Compound, Space group, Functional, Remark, Result, lab value
FeGe, Pnma, r2SCAN + spin-orbit coupling, -, anisotropy constant K 0.81 MJ/m³; E_MCA 0.14 meV per magnetic atom; anisotropy field 2.4 T; magnetic hardness parameter √(K/(μ₀M_s²)) 1.19; theoretical limit of the magnetic energy product (BH)_max 144 kJ/m³; spin magnetization 0.85 T, "FeGe (cubic B20, P213): saturation moment per atom 0.5 μB"
Ga4ZrHf2, I4/mmm, r2SCAN, -, density of electronic states at εF 0.49 per eV per atom, -
W2Ca3N6, I4/mmm, r2SCAN + spin-orbit coupling, "The undoped crystal's own electrons and holes change the coefficient by 10 μV/K or more up to 10²¹ per cm³ at 300 K, up to 10²¹ at 600 K and up to 10²¹ at 900 K, and the second set's often at heavier doping and lower temperature too. Those values hang on the overlap, and on giving electrons and holes the same relaxation time. r2SCAN can close a real gap. HSE06 gives these bands no gap", intrinsic thermopower at 300 K with a scattering rate proportional to the density of states -26 uV/K; intrinsic thermopower at 600 K with a scattering rate proportional to the density of states -28 uV/K; intrinsic thermopower at 900 K with a scattering rate proportional to the density of states -27 uV/K, -
TiV2SiC4, P3m1, r2SCAN, -, formation enthalpy -0.13 eV/atom, -
BaMgVF6, Cccm, r2SCAN+U, -, maximum local magnetic moment 2.26 μ_B; Js 0.00 T; energy change from FM to the most stable non-FM ordering -36 meV per magnetic atom, -
Ba3Cu2Sb4, C2/m, r2SCAN+rVV10, -, mean Bader atomic volume of barium 29.7 Å3; mean Bader atomic volume of copper 18.5 Å3; mean Bader atomic volume of antimony 41.3 Å3, -
ordered MgS0.5Se0.5, P-4m2, GW (G0W0@PBE), -, calculated minimum vertical band gap 4.309 eV, -
hexagonal perovskite Ir2NiBa3O9, -, r2SCAN, -, local magnetic moment on Ni 1.73 μ_B; local magnetic moment on Ir 0.82 μ_B, -